DFT results

At the hybrid DFT (HSE06) level, Sr2CaMoO6 in P21/c shows a calculated least direct gap of 3.84 eV. Experimentally, Sr2CaMoO6 (P21/c) has an optical gap of 2.7 eV (at room temperature, from the onset of optical absorption). At the r2SCAN+D3(BJ) level, an ultrathin sheet of CaThBr6 in Pmma, #51 (1L nanosheet) (remark: doubtful: a label or description may not fit the structure that was computed) shows a cleavage energy of 0.23 J/m². According to r2SCAN+rVV10, Pm-3m HoRh(111) on P21/c MoO2(010) has a work of separation of 2.45 J/m², a shortest distance across of 2.07 Å and a contact potential of -2.08 eV. According to DFT (r2SCAN), Rh5CuIn4 in P4/mmm, #123 has a mean Bader charge (Rh) of -0.60 e, a mean Bader charge (Cu) of 0.17 e and a mean Bader charge (In) of 0.70 e. According to r2SCAN+rVV10, C14H14O2Se in P-1 has an energy above hull of 218 meV/atom, a cohesive energy of 4.90 eV/atom and a density of 1.59 g/cm³. At the DFT (r2SCAN) level, CaPuV2O8 in I-4m2, #119 shows an energy above hull of 0.0 meV/atom, a cohesive energy of 6.16 eV/atom, a density of 5.24 g/cm³ and a formation energy with spin-orbit coupling of -3.052 eV/atom. At the DFT (r2SCAN) level, Re7CN2 in P3m1, #156 shows a shear modulus of 238 GPa and a Young's modulus of 600 GPa. At the DFT (r2SCAN) level, 99Ru Mössbauer spectroscopy of ZrTaRu2Si2 in Pm, #6 shows a mean isomer shift against Ru metal of -0.20 mm/s. At the DFT (r2SCAN) level, α-bismuth triborate shows a refractive indices for light polarised (along b) of 1.756, a refractive indices for light polarised (at θ = 35° from z and φ = 0° from x) of 1.775 and a refractive indices for light polarised (at θ = 55° from z and φ = 180° from x) of 1.922. Experimentally, BiB3O6 (C2) has a refractive index of 1.784 (single crystal, at 1064 nm, middle principal value, 298 K). According to DFT (r2SCAN), Mg2HfZr3N6 in C2/m has a unscreened plasma energy of free electrons of 4.95 eV, a least unscreened plasma energy over polarisations of 4.73 eV, a lowest plasmon of 1.91 eV, a width of clear window above plasmon of 0.49 eV, a sunlight absorbed by an opaque piece of 49 % and a daylight through a 10 nm film of 88 %. According to DFT (r2SCAN), La3Pd8Ga3 in C2/m, #12 has a states at the Fermi level per eV per atom of its element (La 5d) of 0.52, a states at the Fermi level per eV per atom of its element (La 4f) of 0.065, a states at the Fermi level per eV per atom of its element (Pd 4d) of 0.16, a states at the Fermi level per eV per atom of its element (Ga 4s) of 0.063 and a states at the Fermi level per eV per atom of its element (Ga 4p) of 0.45. At the r2SCAN+rVV10 with HSE06 band edges level, the trigonal Ge2Sb2Te5(0001)/cubic GaSb(111)A interface shows a valence offset (film less substrate) of -0.380 eV and a conduction offset (film less substrate) of -0.661 eV. At the DFT (r2SCAN) level, pyrite-type copper diselenide shows an interband ε2 (3 eV) of 8.7 and an interband ε2 (5 eV) of 8.6. According to r2SCAN+rVV10, CuInGa4Te8 in P-42m, #111 has an energy above hull of 11 meV/atom, a cohesive energy of 3.15 eV/atom, a density of 5.74 g/cm³ and a formation energy with spin-orbit coupling of -0.359 eV/atom. According to optB86b-vdW, the CoAlGe (100) surface in P4/nmm, #129 (5.8 Å thin film) has a density of states within about 0.2 eV of the Fermi level of 0.797 states/eV per atom, a spin polarisation near the Fermi level of -15.09 % and a largest spin moment on one atom of 0.244 μB. At the r2SCAN+rVV10 level, P63/mmc V2AlC(0001) on I4/mcm W5Si3(100) shows a work of separation of 3.94 J/m², a shortest distance across of 2.43 Å and a contact potential of 0.63 eV. According to DFT (r2SCAN), Sr2ZnTl2Sn in P3m1 has an energy of formation of -0.48 eV per atom. According to DFT (PBEsol), MnGaGe in P4/nmm has a resistivity at 300 K (a) of 100 μΩ cm and a resistivity at 300 K (c) of 68 μΩ cm. According to DFT (r2SCAN), MnPd2 in Pnma, #62 has a states at the Fermi level of 0.20 per eV per atom. According to dielectric-dependent PBE0, the amorphous P0.7Hf0.3O2.35/4H-SiC heterojunction (remark: a learned potential made the glass) has a calculated insulator gap of 8.908 eV. According to DFT (r2SCAN), Mg2TiPd3 in P4/mmm, #123 has a plasma frequency of 4.85 eV, a rms Fermi velocity of 4.47 ×10⁵ m/s, a resistivity times mean free path of 10.3 ×10⁻¹⁶ Ω m², a lowest plasma frequency of 4.80 eV, a highest plasma frequency of 4.96 eV and a resistivity times mean free path along best axis of 9.75 ×10⁻¹⁶ Ω m². At the r2SCAN + spin-orbit coupling level, n-type conduction in chalcopyrite copper gallium diselenide (remark: The undoped crystal's own electrons and holes change the coefficient by 10 μV/K or more up to 10¹⁸ per cm³ at 900 K, and the second set's often at heavier doping and lower temperature too. Those values hang on the gap, and on giving electrons and holes the same relaxation time. r2SCAN usually makes a gap too narrow. HSE06 gives these bands a gap of 1.30 eV) shows a Seebeck coefficient at 900 K (doping 1e+18 per cm³) of -263 μV/K, a Seebeck coefficient at 900 K (doping 1e+19 per cm³) of -163 μV/K and a Seebeck coefficient at 900 K (doping 1e+20 per cm³) of -70 μV/K. At the DFT (r2SCAN) level, Sc3ZrO in P4/mmm, #123 shows a shear modulus of 37 GPa and a Young's modulus of 98 GPa. According to HSE06 + spin-orbit coupling, mobile holes (h⁺) in Ta2NiRuSn2 in I-42d, #122 has a Seebeck coefficient at 600 K (doping 1e+18 per cm³) of 574 μV/K, a Seebeck coefficient at 600 K (doping 1e+19 per cm³) of 416 μV/K, a Seebeck coefficient at 600 K (doping 1e+20 per cm³) of 250 μV/K and a Seebeck coefficient at 600 K (doping 1e+21 per cm³) of 151 μV/K. At the DFT (r2SCAN) level, the SrAuCuSi2 (100) surface in I-4m2, #119 (4.2 Å thin film) shows a surface energy of 1.00 J/m². At the r2SCAN+rVV10 with HSE06 band edges level, a film of cubic TiN(100) on tetragonal SnF4(001) (remark: this method failed a lab check: a barrier's change between two metals on one substrate) shows an electron barrier of -0.0455 eV and a hole barrier of 5.59 eV. At the DFT-LDA level, Ni3Sn-type Ni3In shows a density of states within about 0.2 eV of the Fermi level of 1.407 states/eV per atom and a largest spin moment on one atom of 0.000 μB. At the hybrid DFT (HSE06) level, a substitutional Fe impurity at the Cu site (Fe(Cu)) in La3CuGeS7 in P6_3, #173 shows a transition level above valence band (+2/+1) of 0.34 eV, a transition level below conduction band (+2/+1) of 2.37 eV, a transition level above valence band (+1/0) of 1.96 eV and a transition level below conduction band (+1/0) of 0.75 eV. According to DFT (r2SCAN), Sr4CaSi2 in Pnma, #62 has an energy of formation of -0.37 eV per atom. According to DFT (r2SCAN), Co4Ni15Ge in P4/mmm, #123 has a plasma frequency of 4.80 eV, a rms Fermi velocity of 3.10 ×10⁵ m/s, a resistivity times mean free path of 9.57 ×10⁻¹⁶ Ω m², a lowest plasma frequency of 4.02 eV, a highest plasma frequency of 5.15 eV and a resistivity times mean free path along best axis of 8.02 ×10⁻¹⁶ Ω m². According to DFT (r2SCAN), the (100) surface of BaZnF4 in Cmc21 (ending in BaZnF4 over BaZnF4) has a filled surface states above valence top of 0.30 eV and a tensile surface stress averaged over directions of 0.8 N/m. At the r2SCAN+rVV10 with HSE06 band edges level, a film of hexagonal Cr2AlC(0001) on trigonal CaMg2Sb2(0001) (remark: this method failed a lab check: a barrier's change between two metals on one substrate) shows an electron barrier of 0.13 eV and a hole barrier of 1.04 eV.